DFT results

crystal; space group; system; method; remark; result; measured
monoclinic MgCd3S2Se2; Pm, no. 6; -; DFT (PBEsol); -; Debye characteristic temperature from elastic data 211.8 K; -
monoclinic lithium iron(III) diphosphate; P21, no. 4; at 300 K; r2SCAN+U; -; "cutoff frequency for 50% of the phonon heat transport 60 cm-1; cutoff frequency for 90% of the phonon heat transport 156 cm-1"; -
monoclinic PdIBr; P21/c, no. 14; -; r2SCAN+rVV10; -; "conduction-band effective mass at 7° from [101] 0.48 m0; b-axis electron effective mass 0.67 m0; conduction-band effective mass at 9° from [10−1] 2.4 m0"; -
weberite-type Ag2MgGaF7; -; -; DFT (r2SCAN); -; "ratio of bulk modulus to shear modulus 2.70; v_l 4.89 km s⁻¹; transverse acoustic velocity 2.43 km s⁻¹; mean acoustic wave velocity 2.73 km s⁻¹; θ_Debye 347 K; κ_min 0.99 W m⁻¹ K⁻¹"; -
ZrPtSn; F-43m; at 600 K; DFT (r2SCAN); -; "phonon frequency at 50% of cumulative κ_lat (grain size 100 nm) 82 cm-1; phonon frequency at 90% of cumulative κ_lat (grain size 100 nm) 152 cm-1"; -
monoclinic Ba2Ag2HfSe5; C2/m, no. 12; electrons; r2SCAN+SOC; The undoped crystal's own electrons and holes change the coefficient by 10 μV/K or more up to 10¹⁸ per cm³ at 600 K and up to 10¹⁹ at 900 K, and the second set's often at heavier doping and lower temperature too. Those values hang on the gap, and on giving electrons and holes the same relaxation time. r2SCAN usually makes a gap too narrow. HSE06 gives these bands a gap of 0.85 eV; "Seebeck coefficient α for a doping density of 1e+18/cm³ at 600 K -349 μV K⁻¹; Seebeck coefficient α for a doping density of 1e+19/cm³ at 600 K -348 μV K⁻¹; Seebeck coefficient α for a doping density of 1e+20/cm³ at 600 K -167 μV K⁻¹; Seebeck coefficient α for a doping density of 1e+21/cm³ at 600 K -32 μV K⁻¹"; -
CuTaS2; P63mc; -; DFT (r2SCAN); -; "single-crystal elastic constant C11 215 GPa; single-crystal elastic constant C12 72.3 GPa; single-crystal elastic constant C13 94.8 GPa; single-crystal elastic constant C33 284 GPa; single-crystal elastic constant C44 57.2 GPa"; -
scheelite-type zirconium(IV) silicate; -; -; r2SCAN+rVV10; -; atomic volume 9.8 Å³/atom; volume 10.09 Å³/atom (diffraction)
monoclinic Sc3In2GaN6; Pm, no. 6; Cd replacing Sc (site 3 of 3), 1 in 12; DFT (PBEsol); doubtful: it relaxed to a cell whose proportions differ from the given one's by over 8%; "total spin moment per cell 0.093 μB; largest local magnetic moment (spin contribution) 0.014 μB"; -
monoclinic LiGaTeS; Cc, no. 9; -; hybrid DFT (HSE06); -; "theoretical smallest direct gap 3.04 eV; theoretical E_g^SOC 2.93 eV; theoretical smallest same-k valence-to-conduction gap with SOC 2.93 eV"; -
LTO La2NiO4; -; neutral O-site vacancy, site 8e at 0.25 0.49 0.25, O-rich; r2SCAN+U; -; variation of the total magnetic moment 0.0 μB; -
SrCaAu2As2; P-3m1; -; DFT (r2SCAN); -; "V_zz at the Sr nucleus -0.32 ×10²¹ V/m²; EFG asymmetry (Sr) 0.00; magnitude of e²qQ/h at the Sr site 2.35 MHz; max. NQR freq. (Sr) 0.391 MHz; V_zz at the Ca nucleus 0.11 ×10²¹ V/m²; EFG asymmetry (Ca) 0.00"; -